{"compound": "Sr2AgO3", "space_group": "Immm", "method": "r2SCAN", "unscreened intraband plasma energy [eV]": 2.72, "minimum unscreened plasma energy over polarizations [eV]": 0.15, "lowest volume plasmon energy Ep [eV]": 2.19, "threshold photon energy ħω_ib for interband absorption [eV]": 2.97, "width of the transparency window above the plasmon [eV]": 0.78, "total solar absorptance of an opaque surface [%]": 67}
{"compound": "SrIrSn2Ge", "space_group": "I4mm", "method": "r2SCAN", "Sr 4d projected DOS at the Fermi level (states/eV per Sr atom)": 0.26, "Ir 5d projected DOS at the Fermi level (states/eV per Ir atom)": 0.40, "Sn 5s projected DOS at the Fermi level (states/eV per Sn atom)": 0.068, "Sn 5p projected DOS at the Fermi level (states/eV per Sn atom)": 0.28, "Ge 4s projected DOS at the Fermi level (states/eV per Ge atom)": 0.037, "Ge 4p projected DOS at the Fermi level (states/eV per Ge atom)": 0.40}
{"compound": "LiCr(PO4)F", "space_group": "P-1", "method": "r²SCAN+rVV10", "bulk modulus K [GPa]": 101}
{"compound": "cuprous aluminum chloride", "space_group": "I-4", "method": "r²SCAN+D3(BJ)+SOC", "calculated electronic band gap [eV]": 3.22, "experimental value": "CuAlCl4 (P-42c): optical gap 4.39 eV (powder, diffuse reflectance)"}
{"compound": "Mg6Pd2AlGa", "space_group": "Pmm2", "system": "-1% strain applied along the [010] axis", "method": "r2SCAN", "longest Ga bond length in the first coordination shell [Å]": 2.996, "average transverse strain [%]": 0.233}
{"compound": "CeBiOS2", "space_group": "P4/nmm", "method": "r²SCAN+rVV10", "interlayer slip barrier per unit area [meV/Å²]": 14.74, "sliding barrier ΔE_slide (larger value if there are two inequivalent gaps) [meV/Å²]": 14.74}
{"compound": "Pb5SnS5Te", "space_group": "P3m1", "system": "(11-20) plane strained biaxially by -2%", "method": "r²SCAN+rVV10", "DOS within ~0.4 eV of EF [states/eV per atom]": 0.048}
{"compound": "Ru4Ir4Ni", "space_group": "I4/mmm", "system": "(110) surface plane, 11.3 Å thick film", "method": "HSE12s", "DOS within ~0.2 eV of EF [states/eV per atom]": 0.820}
{"compound": "V2Ru", "space_group": "I4/mmm", "method": "r2SCAN", "avg. Bader charge (V) [e]": 0.63, "avg. Bader charge (Ru) [e]": -1.25}
{"compound": "orthorhombic LaRhO3 (100)/cubic Si (100), fit 3", "method": "r²SCAN+rVV10", "work per unit area to separate the interface into two free surfaces [J m-2]": 2.64, "minimum atom–atom distance between film and substrate [Å]": 1.66, "interface dipole potential [eV]": -0.787}
{"compound": "Pd(111) on Mg2SiO4(100) (olivine structure)", "method": "r²SCAN+rVV10", "equilibrium interfacial distance d0 [Å]": 2.11}
{"compound": "Pm-3m LaZn(110) on I-42d AgGaSe2(101)", "method": "r²SCAN+rVV10", "minimum atom–atom distance between film and substrate [Å]": 2.41, "interface dipole potential [eV]": -1.43}
{"compound": "C4H10F4GeS2", "space_group": "P21/c", "system": "pressure: 6 GPa", "method": "MS0", "remark": "doubtful", "mh* (harmonic average over directions) [mₑ]": 6.425}
{"compound": "Li2CdI4", "space_group": "I-42m", "method": "B3LYP+SOC", "lowest q = 0 optical phonon frequency ν_opt (minus sign if imaginary) [1/cm]": 37.59}
{"compound": "La3Mn2Ga9", "space_group": "Immm", "method": "r2SCAN", "shortest Ga–Ga bond length [Å]": 2.59, "NN Mn–Ga separation [Å]": 2.67, "NN La–Ga separation [Å]": 3.16}
{"compound": "Mg9Si5", "space_group": "P63/m", "method": "HSE06 with spin–orbit coupling", "conductivity-to-relaxation-time ratio (undoped, a direction, 300 K) [×10¹⁸ per Ω m s]": 0.047, "conductivity-to-relaxation-time ratio (undoped, a direction, 600 K) [×10¹⁸ per Ω m s]": 0.71, "conductivity-to-relaxation-time ratio (undoped, a direction, 900 K) [×10¹⁸ per Ω m s]": 2.4, "σc/τ (undoped, 300 K) [×10¹⁸ per Ω m s]": 0.12, "σc/τ (undoped, 600 K) [×10¹⁸ per Ω m s]": 2.0, "σc/τ (undoped, 900 K) [×10¹⁸ per Ω m s]": 6.8}
{"compound": "YHf3Ir2", "space_group": "Pmc21", "method": "r2SCAN", "EFG Vzz (Y) [×10²¹ V/m²]": 0.72}
{"compound": "vanadyl difluoride", "space_group": "Cc", "method": "r²SCAN+U", "volume [A^3/atom]": 12.4}
{"compound": "GeIrTe", "space_group": "P21/c", "method": "r2SCAN", "K/G": 1.51, "compressional wave velocity [km s⁻¹]": 4.84, "shear wave velocity [km s⁻¹]": 2.87, "average sound velocity [km s⁻¹]": 3.18, "TD [K]": 347, "minimum lattice thermal conductivity [W/m·K]": 0.79}
{"compound": "Mn3Pb", "space_group": "P63/mmc", "method": "PBEsol+DMFT", "maximum PM-phase persistent d-shell moment [Bohr magnetons]": 2.182, "highest instantaneous on-site magnetic moment of the d electrons [Bohr magnetons]": 2.785}
{"compound": "rhombohedral YOF (0001) on a cubic BaF2 (111) substrate", "method": "r²SCAN+rVV10 with HSE06 band edges", "VBO (YOF relative to BaF2) [eV]": 2.10, "CBO (YOF relative to BaF2) [eV]": -0.07}
{"compound": "Ba3CaRu2O9", "space_group": "P-3m1", "system": "at a temperature of 600 K", "method": "r2SCAN", "lattice thermal conductivity κL [W/m·K]": 2.2, "lattice thermal conductivity κl in the absence of isotopic disorder [W/m·K]": 2.2, "κL at 100 nm grain size [W/m·K]": 1.9, "thermal diffusivity of the lattice [mm²/s]": 0.78, "heat capacity at constant volume (Cv) [MJ/(m³ K)]": 2.79, "heat-capacity-weighted anharmonic phonon linewidth as a percentage of frequency": 4.5}
{"compound": "Cs3AgBr2", "space_group": "I4/mmm", "method": "PBEsol", "mh* (harmonic average over directions) [mₑ]": 0.595, "G_VRH [GPa]": 4.73, "Young's modulus (Voigt–Reuss–Hill average) [GPa]": 12.29, "stiffness matrix element C11 [GPa]": 16.29, "stiffness matrix element C12 [GPa]": 11.63}
{"compound": "TlMnMoF6", "space_group": "P-31c", "method": "r²SCAN+U", "number of 6s electrons per thallium atom in filled states": 1.9, "mean energy of the filled thallium 6s states measured from the valence band edge [eV]": -2.91, "number of 6p electrons per thallium atom in filled states": 0.3, "mean energy of the filled thallium 6p states measured from the valence band edge [eV]": -4.70, "number of 3d electrons per manganese atom in filled states": 5.1, "mean energy of the filled manganese 3d states measured from the valence band edge [eV]": -2.13}